First-principles data

Within r²SCAN, tetragonal calcium lanthanum silver fluoride (Ca<sub>2</sub>LaAgF<sub>8</sub>) (space group I4/mmm) is found to have a rms displacement at 298 K (F, c) of 0.109 Å and a rms displacement at 298 K (F, perpendicular to c) of 0.106 Å.

Within r²SCAN, orthorhombic gadolinium ruthenium carbide (GdRuC<sub>2</sub>) (space group Cmcm) is found to have a plasma frequency of 3.98 eV, a rms Fermi velocity of 4.12 ×10⁵ m/s, a resistivity times mean free path of 15.1 ×10⁻¹⁶ Ω m², a lowest plasma frequency of 1.67 eV, a highest plasma frequency of 5.13 eV and a resistivity times mean free path along best axis of 9.31 ×10⁻¹⁶ Ω m².

Within optB88-vdW, monoclinic strontium monogermanide (space group P2<sub>1</sub>/m) is found to have a volume of 29.9 Å³ per atom. In the lab, SrGe (Cmcm) shows a volume of 28.46 Å³/atom (diffraction).

Within r²SCAN, orthorhombic rhodium oxyhydroxide (space group Pmn2<sub>1</sub>) (for T = 300 K) is found to have a lattice thermal conductivity of 110 W/(m K), an isotopically pure lattice thermal conductivity of 110 W/(m K), a lattice thermal conductivity in 100 nm grains of 43 W/(m K), a lattice thermal diffusivity of 40 mm²/s, an isochoric heat capacity of 2.71 MJ/(m³ K) and a heat capacity weighted anharmonic linewidth percent of frequency of 0.26.

hexagonal YMg<sub>2</sub>Cu<sub>3</sub> intermetallic (space group P6<sub>3</sub>/mmc) was studied in r²SCAN, where its colour CIELAB (L*) equals 82, its colour CIELAB (a*) equals 6, its colour CIELAB (b*) equals 12 and its colour CIELAB (C*) equals 13.

Within r2SCAN+U, Rb2PuTa2O7 (space group I4/mmm) is found to have a permittivity at 633 nm (ε1) of 3.0 and a permittivity at 633 nm (ε2) of 0.42.

Within r2SCAN with HSE06 band edges, an Al substitutional on Sn (Al<sub>Sn</sub>) in stannite-type copper cadmium tin selenide (at the chemical potential limit most favorable to the defect) is found to have a formation energy with Fermi level in mid gap of 0.41 eV.

Within r²SCAN, tetragonal rubidium lithium barium fluoride (Rb<sub>2</sub>Li<sub>2</sub>BaF<sub>7</sub>) (space group I4/mmm) is found to have a Curie temperature of 75 K, a mean field temperature of 110 K, a Curie Weiss temperature of 102 K and a magnon bandwidth of 743 meV.

Within r²SCAN, orthorhombic ordered V<sub>5</sub>Ge<sub>1.5</sub>Si<sub>1.5</sub> (space group Fmm2) is found to have a resistivity times mean free path along worst axis of 56.1 ×10⁻¹⁶ Ω m².

Within r²SCAN, cubic gold chromium selenide (AuCr<sub>2</sub>Se<sub>4</sub>) (space group Fd-3m) is found to have a magnetisation of 0.42 T and a spin polarisation at Fermi level of 47 %.

hexagonal Ho<sub>3</sub>Zr<sub>2</sub>Al<sub>4</sub> intermetallic (space group P6<sub>3</sub>/mcm) was studied in r²SCAN, where its width of the hyperbolic range of photon energy equals 0.00 eV, its chroma C* equals 8, its lightness L* equals 77, its redness a* equals 3, its yellowness b* equals 7 and its least plasma energy over polarisations equals 1.62 eV.

A neutral N vacancy (V<sub>N</sub>) in rhombohedral uranium nitride (space group R-3m) was studied in r²SCAN, where its change of the net moment by a vacancy equals 0.00 μB.